compound, symmetry, system, method, remark, result, experiment
L21 Ru2MnGa, -, -, DFT (PBE), -, spin moment of Mn 2.56 μB, -
CaIr2P2, P3221, -, DFT (r2SCAN), -, energy of the cheapest swap of two unlike atoms 5.98 eV, -
Sm2Au2In, Cmmm, -, MACE-MPA-0 (machine-learned potential), without LO-TO splitting, top optical phonon 132 cm-1, -
CoPd, Cmcm, (001) surface plane, DFT (r2SCAN), -, work function 4.67 eV, -
LaSc5Rh4, P4/mmm, -, DFT (r2SCAN), -, colour CIELAB (L*) 78; colour CIELAB (a*) -2; colour CIELAB (b*) 13; colour CIELAB (C*) 13, -
Ni5Al3, Cmmm, "under biaxial strain of +3% in the (010) plane, other dimensions fixed", EAM (force field), -, lowest optical phonon at the zone centre (negative if imaginary) 100.6 cm⁻¹, -
Pnnm FeAs2(001) on R-3 CaSnF6(01-12), -, -, r²SCAN+rVV10, -, work of separation 0.62 J/m²; shortest distance across 2.06 Å; interface dipole -0.22 eV, -
Rb2AgCeBr6, P21/c, -, r²SCAN+U, -, net moment 0.10 μB/atom, -
HgZnTe2, Pmc21, -, r²SCAN+rVV10, -, "electrons per atom (filled shells, Te 5p) 4.9; band centre from the valence band top (filled shells, Te 5p) -2.56 eV", -
TiNb7, I4/mmm, "Zr substituting for Nb (site 1 of 3), 1 in 28", v2-sregTM, -, density of states within about 0.4 eV of the Fermi level 1.534 states/eV per atom, -
Rb3Nb2Br9, P63/mmc, "(0001) surface plane, outermost layer Rb, subsurface 3 Br", r²SCAN+rVV10, -, tensile surface stress averaged over directions 0.1 N/m, -
LaPd4Se2, P42/mnm, -, DFT (r2SCAN), -, interband ε2 (3 eV) 12; interband ε2 (5 eV) 6.3, -
takedaite (Ca3(BO3)2), -, holes, HSE06 + SOC, -, highest power factor over relaxation time (300 K) 15 ×10¹⁰ W/(m K² s); highest power factor over relaxation time (600 K) 29 ×10¹⁰ W/(m K² s); highest power factor over relaxation time (900 K) 36 ×10¹⁰ W/(m K² s), -
TeO2, Fdd2, -, hybrid DFT (HSE06), -, calculated least direct gap 5.24 eV; calculated band gap with spin-orbit coupling 4.42 eV; density 5.38 g/cm³; energy above competing phases 33 meV/atom, "TeO2 (P41212): band gap = 3.58 eV (powder, 295 K, diffuse reflectance); TeO2 (alpha-TeO2 (paratellurite), P41212): smallest direct gap = 3.79 eV (powder, diffuse reflectance spectroscopy); TeO2 (paratellurite, P41212): density = 5.9 g/cm³ (single crystal, 293 K)"
BaCaMg2Si2, P-3m1, -, DFT (r2SCAN), -, absorption of a small sphere in water (400 to 700 nm) 12 μm²/μm³; absorption of a small sphere in water (700 to 1350 nm) 2.6 μm²/μm³, -
YMg2Ge2, I4/mmm, -, DFT (r2SCAN), -, calculated band gap 0.00 eV, -
La2CoB10, Pbam, -, DFT (r2SCAN), -, elastic constant (C11) 394 GPa; elastic constant (C12) 114 GPa; elastic constant (C13) 51.5 GPa; elastic constant (C22) 399 GPa; elastic constant (C23) 49.6 GPa; elastic constant (C33) 480 GPa, -
Mg2Fe3Sn, R-3m, "Pb substituting for Mg, 1 in 8", DFT (r2SCAN), -, density of states within about 0.4 eV of the Fermi level 0.696 states/eV per atom; spin polarisation near the Fermi level -48.43 %; net spin moment of the cell 28.27 μB; largest spin moment on one atom 2.629 μB, -
ZnSnGe4As2, P-4m2, -, r²SCAN+rVV10, -, volume 23.9 Å³/atom, -
In3Al5P6Sb2, Cm, "neutral Cu interstitial (Cu_i), cell size N_atoms = 48", DFT (r2SCAN), doubtful: a label or description may not fit the structure that was computed, density of states within about 0.4 eV of the Fermi level 0.064 states/eV per atom, -
C26H24Cl2FeN8O10S2, P-1, -, r²SCAN+rVV10, -, mean Bader charge (Fe) 1.33 e; mean Bader charge (C) 0.26 e; mean Bader charge (O) -1.07 e; mean Bader charge (N) -1.01 e; mean Bader charge (H) 0.14 e; mean Bader charge (S) 0.42 e, -
Nb2Rh3Ir3, Pmmm, -, DFT (r2SCAN), -, nearest neighbours (Nb–Ir) 2.74 Å; nearest neighbours (Rh–Ir) 2.74 Å; nearest neighbours (Rh–Rh) 2.74 Å, -
La2CuAlS5, Cmc21, holes, r²SCAN + SOC, -, highest power factor over relaxation time (300 K) 5.1 ×10¹⁰ W/(m K² s); highest power factor over relaxation time (600 K) 16 ×10¹⁰ W/(m K² s); highest power factor over relaxation time (900 K) 26 ×10¹⁰ W/(m K² s), -
SmMgIn, P-62m, -, DFT (r2SCAN), -, highest phonon frequency 270 cm-1; mean phonon frequency 133 cm-1; Debye temperature of the mean phonon frequency 256 K; widest phonon gap 45 cm-1; zero point energy 24.8 meV/atom; isochoric specific heat at 298 K 0.248 J/(g K), -